SrPd$_2$SiSb [I4mm] by SevenNet-0 (machine-learned potential) => lowest zone-center optical phonon frequency (negative if imaginary) 19.29 cm-1
SnSiF6 [Fm-3m] by r2SCAN meta-GGA => cell volume per atom 17.1 Å³ per atom
Tl2WBr6 [I4/m] by HSE06 hybrid DFT => theoretical bandgap energy 1.11 eV
alpha-quartz SiO2 [P3221], N on O's site next to interstitial Na by r2SCAN meta-GGA => (1+/0) donor level above the valence band 1.74 eV
thorium rhodium silicide (ThRhSi$_3$) [I4mm] by r2SCAN meta-GGA => mean imaginary dielectric constant ε₂ due to interband transitions at wavelengths of 800 to 2500 nm 30
V-Fe compound V$_7$Fe$_6$ [R-3m] by r2SCAN meta-GGA (remark: doubtful) => theoretical bandgap energy 0.00 eV
barium copper niobium oxide (BaCu$_3$NbO$_5$) [P222$_1$] by r2SCAN meta-GGA => E$_{form}$ -1.93 eV/atom
Ba-Au-Bi compound BaAuBi [I4$_1$md] by r²SCAN+rVV10 => cell volume per atom 32.7 Å³ per atom [measured: BaAuBi (P63/mmc): volume = 31.84 Å³/atom (diffraction)]
magnesite (magnesium carbonate), Li$_{Mg}$, optimal growth conditions for forming the defect by r²SCAN with HSE06 band edges (remark: further charges may be stable) => E$_f$(q = 0, E$_F$ = E$_{VBM}$) 1.31 eV, E$_f$(q = -1, E$_F$ = E$_{VBM}$) 3.18 eV
potassium lead yttrium bromide (KPbYBr$_6$) [P-31c] by r²SCAN+rVV10 => 4p-projected electron count per Br site in the occupied bands 5.5, mean energy of the filled bromine 4p states measured from the valence band edge -1.41 eV
Bi$_2$TeO$_6$ [P2$_1$/c], Sb$_{Te}$ by r²SCAN with HSE06 band edges (remark: further charges may be stable) => PL band width W(300 K) for electron capture by the 0 state 0.66 eV
RhSbS [P213], at 300 K by r2SCAN meta-GGA => frequency at 50% cumulative lattice thermal conductivity 63 cm-1, frequency at 90% cumulative lattice thermal conductivity 122 cm-1
amorphous arsenic-antimony-tellurium (20 at.% As, 38 at.% Sb and 42 at.% Te) by r²SCAN+rVV10 (remark: a learned potential made the glass; this method failed its lab check; its conductivities tend to be low) => AF thermal conductivity at 100 K 0.144 W/(m K), AF thermal conductivity at 150 K 0.149 W/(m K), AF thermal conductivity at 200 K 0.151 W/(m K), AF thermal conductivity at 250 K 0.152 W/(m K), AF thermal conductivity at 400 K 0.153 W/(m K), AF thermal conductivity at 500 K 0.154 W/(m K)
Cu$_2$InSe$_2$S [Cc] by r2SCAN meta-GGA => Cu 3d partial density of states at the Fermi level per eV per Cu atom 0.59, In 5s partial density of states at the Fermi level per eV per In atom 0.012, In 5p partial density of states at the Fermi level per eV per In atom 0.049, Se 4p partial density of states at the Fermi level per eV per Se atom 0.51, S 3p partial density of states at the Fermi level per eV per S atom 0.52
Rb2CuTaSe4 [Fddd, no. 70], Dy on the Cu site, at the allowed chemical potentials that minimize its formation energy by r²SCAN+rVV10 with HSE06 band edges => E$_{form}$ (E$_F$ at midgap) 3.58 eV
B$_2$NP [I-42d] by DFT (PBEsol) => speed of sound (shear waves, polycrystal) 8.314 km s⁻¹, Debye temperature Θ$_D$ from the average sound velocity 1332 K
barium yttrium tungsten oxide (Ba$_6$Y$_2$W$_3$O$_{18}$) [R-3m], negative charge carriers (e⁻) by HSE06 + SOC => S at carrier concentration 1e+18 cm⁻³ and T = 600 K -749 μV K⁻¹, S at carrier concentration 1e+19 cm⁻³ and T = 600 K -551 μV K⁻¹, S at carrier concentration 1e+20 cm⁻³ and T = 600 K -352 μV K⁻¹, S at carrier concentration 1e+21 cm⁻³ and T = 600 K -147 μV K⁻¹
copper aluminum selenide (CuAl$_3$Se$_5$) [P1] by r2SCAN meta-GGA => c$_V$(298 K) 0.378 J g⁻¹ K⁻¹
ZnC2N2S2 [C2/m] by DFT-LDA (remark: without LO-TO splitting) => top zone-centre optical mode 2164 cm-1
BiZrCl2 [P-1] by r²SCAN shifted to the HSE06 gap + SOC => index of refraction for a-polarized light (589 nm) 3.31, RI at 589 nm (34° from the c axis) 2.53, index of refraction at 589 nm along a principal axis tilted 45° from b 3.03
CaTiF$_6$ (calcium hexafluorotitanate) [R-3] by r2SCAN meta-GGA => static dielectric constant ε$_0$ 6.1
ZrGeO4 [I41/amd], at 600 K by r2SCAN meta-GGA => lattice thermal conductivity 6.9 W/(m K), κ$_{lat}$ without phonon-isotope scattering 6.9 W/(m K), lattice thermal conductivity including grain-boundary scattering (100 nm grains) 5.6 W/(m K), lattice thermal diffusivity α$_L$ 2.1 mm²/s, isochoric heat capacity per unit volume 3.19 MJ/(m³ K), specific-heat-weighted anharmonic phonon linewidth in percent of frequency 3.0
Zr5Sn3O [P63/mcm] by r2SCAN meta-GGA => Zr 4d partial density of states at the Fermi level per eV per Zr atom 0.87, Sn 5s partial density of states at the Fermi level per eV per Sn atom 0.006, Sn 5p partial density of states at the Fermi level per eV per Sn atom 0.098, O 2p partial density of states at the Fermi level per eV per O atom 0.12
lithium lead mercury fluoride (Li$_2$PbHgF$_8$) [C2/m] by r2SCAN meta-GGA => V$_{zz}$ at the Li nucleus 0.081 ×10²¹ V/m², unsigned quadrupole coupling constant (QCC) of Li 0.079 MHz, highest-frequency Li NQR line 0.040 MHz, V$_{zz}$ at the Pb nucleus -23.0 ×10²¹ V/m², lead electric field gradient (EFG) asymmetry parameter 0.77